| formula | symmetry | system | functional | result | experiment |
|---|---|---|---|---|---|
| CsAu (caesium auride) | Pm-3m | at 4.5 GPa | PBEsol | calculated band gap 0.52 eV | CsAu (Pm-3m) at ambient pressure: band gap 2.5 eV |
| Fe2RbCl2F5 | P4/mbm | - | HSE06 | calculated least direct gap 3.99 eV | - |
| L12 Pd3Sn | Pm-3m | - | PET-OMAD-S (machine-learned potential) | bulk modulus 169 GPa | - |
| AuIn2 | Fm-3m | at 4 GPa | PBEsol | lattice constant a 6.422 Å; density 10.70 g/cm³; mean distance to the nearest neighbour 2.781 Å; shortest distance from In to its first shell of neighbours 2.781 Å; longest distance from In to its first shell of neighbours 2.781 Å; change in volume -4.591 % | AuIn2 (Fm-3m) at ambient pressure: density 10.3 g/cm³; AuIn2 (fluorite, Fm-3m) at ambient pressure: a = 6.502 Å |